Simulation summary

With DFT-HSE06, we obtain for the B-N pair (B$_{\mathrm{Si}}$–N$_{\mathrm{C}}$) in 4H-carborundum in P6$_3$mc, No. 186 a net spin moment (charge 0) of 0 μB. With DFT-r2SCAN, we obtain for orthorhombic Rb$_7$Au$_5$O$_2$ in Immm, No. 71 a mean Bader basin volume (Rb) of 27.6 Å³, a mean Bader basin volume (Au) of 42.5 Å³ and a mean Bader basin volume (O) of 16.5 Å³. Calculations on VRh in contact with 4H-SiC(000$\bar{1}$) with DFT-r2SCAN yield an interface energy of 0.75 J/m². With DFT-r2SCAN, we obtain for tetragonal Y$_4$As$_3$S in I4/mmm, No. 139 a colour CIELAB (L*) of 62, a colour CIELAB (a*) of -2, a colour CIELAB (b*) of -3 and a colour CIELAB (C*) of 4. With DFT-HSE06, we obtain for trigonal Al$_2$NP in P3m1, No. 156 a volume of 14.9 Å³/atom. Calculations on tetragonal ZrTiSi$_2$O$_8$ in I$\bar{4}$m2, No. 119 (1/1 superlattice) with DFT-r2SCAN yield a hole mass (harmonic mean over directions) of 2.154 m_e. With r²SCAN+rVV10, we obtain for orthorhombic molybdenum dioxydifluoride in Cmcm, No. 63 a mean Bader charge (Mo) of 2.96 e, a mean Bader charge (O) of -0.88 e and a mean Bader charge (F) of -0.59 e. Calculations on GeSe2 in I-42d (+0.8% biaxial strain in the (001) plane) with rVV10 (remark: doubtful: it relaxed to a cell whose proportions differ from the given one's by over 8%) yield a calculated band gap of 1.03 eV. In experiments on unstrained GeSe2 (P21/c), the band gap is 2.74 eV (at an unstated temperature). With PBEsol+DMFT, we obtain for tetragonal Y$_2$Mn$_3$NiSi$_4$ in P$\bar{4}$m2, No. 115 a largest lasting moment of a d shell in the paramagnet of 2.160 μB and a largest instantaneous moment of a d shell of 2.708 μB. With DFT-r2SCAN, we obtain for a monoclinic Y$_6$C$_3$S$_2$(131) slab in C2/m, No. 12 (terminated by 3 Y over C$_3$S$_2$) a work function of 2.62 eV. Calculations on filled skutterudite BaRu$_4$Sb$_{12}$ with DFT-r2SCAN yield a formation energy of -0.39 eV/atom. Calculations on a neutral Zr monovacancy (V$_{\mathrm{Zr}}$) in tetragonal ScZr$_2$ZnN in P4/mmm, No. 123 (30 atoms per supercell) with DFT-r2SCAN yield a mean outward shift of the defect site's first shell of neighbours of 0.013 Å and a largest shift of a host atom of 0.258 Å. With r²SCAN+U, we obtain for rhombohedral Co$_2$Fe$_3$W(PO$_4$)$_6$ in R3, No. 146 an energy above hull of 25 meV/atom and a density of 3.93 g/cm³. With HSE12, we obtain for Rb substituting for K (site 1 of 2) in K3Ta2PbO9 in P-3m1 (1 in 6) a density of states within about 0.4 eV of the Fermi level of 0.363 states/eV per atom. With DFT-r2SCAN, we obtain for the (001) surface of Sc2Ti2N3 in C2/m (ending in Ti over N) a tensile surface stress averaged over directions of 1.1 N/m. Calculations on cubic SrCa$_{12}$Ag$_6$ in Im$\bar{3}$, No. 204 with DFT-r2SCAN yield a bulk modulus of 23 GPa. With r²SCAN with HSE06 band edges, we obtain for N on the O site (N$_{\mathrm{O}}$) in orthorhombic perovskite scandium orthoaluminate (Wyckoff 8d, x = 0.19, y = 0.56, z = 0.69) (remark: further charges may be stable) a zero phonon line (electron capture at charge 0) of 4.35 eV, a relaxation energy (electron capture at charge 0) of 1.25 eV, a mean phonon energy (electron capture at charge 0) of 69 meV, a lower bound on the Huang Rhys factor (electron capture at charge 0) of 18.1 and an emission peak if radiative (electron capture at charge 0) of 3.10 eV. With DFT-r2SCAN, we obtain for the 121Sb Mössbauer spectrum of cubic Ti$_6$GaSb in Pm$\bar{3}$, No. 200 an isomer shift against InSb (Sb) of 2.85 mm/s, a quadrupole coupling (Sb) of 0.14 mm/s, a field gradient Vzz (Sb) of -0.32 ×10²¹ V/m² and a field gradient's asymmetry (Sb) of 0.03. Calculations on Pd on the Zr site (Pd$_{\mathrm{Zr}}$) in tetragonal zirconium(IV) oxide in P4$_2$/nmc, No. 137 (1 in every 16 substituted) with DFT-HSE06 yield a calculated widest gap near the Fermi level of 3.590 eV and a calculated gap between filled and empty levels of 3.590 eV. Measurements on undoped ZrO2 (tetragonal, P42/nmc) find a band gap of 5.8 eV. Calculations on a H interstitial (H$_{\mathrm{i}}$) in scheelite-type dysprosium orthoniobate with DFT-HSE06 (remark: further charges may be stable; 4f levels left out) yield a transition level above valence band (+1/-1) of 4.14 eV and a transition level below conduction band (+1/-1) of 1.32 eV. With r²SCAN+rVV10, we obtain for tetragonal Bi$_2$OS$_2$ in P4/nmm, No. 129 a volume of 21.7 Å³/atom. With r²SCAN+rVV10, we obtain for CaLa2Te4 in P2/m (at 300 K) a cubic forces at classical thermal displacements percent of harmonic of 20, a four phonon percent of heat carrying phonons scattering of 8 and a tunnelling percent of conductivity of 3. Calculations on monoclinic NaAl(SeO$_4$)$_2$ in C2/m, No. 12 with DFT-HSE06 yield a calculated band gap of 5.34 eV. With DD-r²SCANH, we obtain for C22H12N2O2S in P-1 (at 1.5 GPa) a calculated band gap of 2.13 eV. Calculations on Sr2Mg2ZnHg3Si4 in Cm with DFT-PBEsol yield a bulk modulus of 56 GPa. Calculations on USr2Tl2S6 in #12 with r²SCAN+rVV10 yield an energy above hull of 61 meV/atom, a cohesive energy of 4.51 eV/atom, a density of 5.20 g/cm³ and a formation energy with spin-orbit coupling of -1.492 eV/atom. With DFT-r2SCAN, we obtain for tetragonal Zr$_2$RuAu in P4/mmm, No. 123 an elastic constant (C11) of 236 GPa, an elastic constant (C12) of 110 GPa, an elastic constant (C13) of 142 GPa, an elastic constant (C33) of 199 GPa, an elastic constant (C44) of 42.1 GPa and an elastic constant (C66) of 40.1 GPa. Calculations on orthorhombic SrLa$_2$ThN$_4$ in Fmm2, No. 42 with DFT-r2SCAN yield a field gradient Vzz (Sr) of 8.94 ×10²¹ V/m², a field gradient's asymmetry (Sr) of 0.20, a quadrupole coupling size (Sr) of 65.9 MHz, a highest NQR line (Sr) of 10.9 MHz, a field gradient Vzz (La) of -2.59 ×10²¹ V/m² and a field gradient's asymmetry (La) of 0.79. With r²SCAN+rVV10, we obtain for trigonal AlSn$_3$Sb$_3$ in P3m1, No. 156 a density of 6.01 g/cm³, an energy above competing phases of 12 meV/atom, a cohesive energy of 3.28 eV/atom and a states at Fermi level of 0.23 per eV per atom. Calculations on rhombohedral Mg$_4$IrPd$_2$ in R$\bar{3}$m, No. 166 with DFT-r2SCAN yield an absorption of a small sphere in water (400 to 700 nm) of 24 μm²/μm³ and an absorption of a small sphere in water (700 to 1350 nm) of 5.0 μm²/μm³. With strained cells' stresses (r²SCAN), we obtain for tetragonal Ag$_2$GaBS$_4$ in I$\bar{4}$, No. 82 a longitudinal modulus, as AMSET was given it of 109 GPa. Calculations on triclinic Ag$_2$Zn$_6$Ga$_3$ in P$\bar{1}$, No. 2 with DFT-r2SCAN yield an electrons per atom (filled shells, Ag 4d) of 9.8, a band centre from the Fermi level (filled shells, Ag 4d) of -5.66 eV, an electrons per atom (filled shells, Zn 3d) of 10, a band centre from the Fermi level (filled shells, Zn 3d) of -7.89 eV, an electrons per atom (filled shells, Ga 4s) of 1.5 and a band centre from the Fermi level (filled shells, Ga 4s) of -6.45 eV.